Computed values

* GeSbSe (Pnna): r²SCAN+rVV10 mean Ge Bader volume 20.0 Å3, mean Sb Bader volume 33.0 Å3, mean Se Bader volume 36.1 Å3
* AlGaTa2O8 (Cm): PET-MAD-S 1.6 (machine-learned potential) lowest zone-center optical phonon frequency (negative if imaginary) 90.47 cm-1
* RhPd2Al3 (P-3m1): DFT (r2SCAN) average volume per atom 14 Å3/atom
* rhombohedral lanthanum aluminate, temperature: 300: Boltzmann equation in r²SCAN κl,avg at T = 300 K (r²SCAN) 10.2 W/m-K, minimum principal component of κph(300 K) from the BTE at the r²SCAN level 9.49 W/m-K, max-to-min anisotropy ratio of the phonon thermal conductivity at 300 K from r²SCAN BTE calculations 1.21, average relative linewidth ⟨Γ/ω⟩ at 300 K from the r2SCAN phonon Boltzmann equation 2.06 %, coherence fraction κC/(κP + κC) at 300 K from r2SCAN BTE calculations 7.36 % [measured: thermal conductivity 9 W/(m K) (295 K)]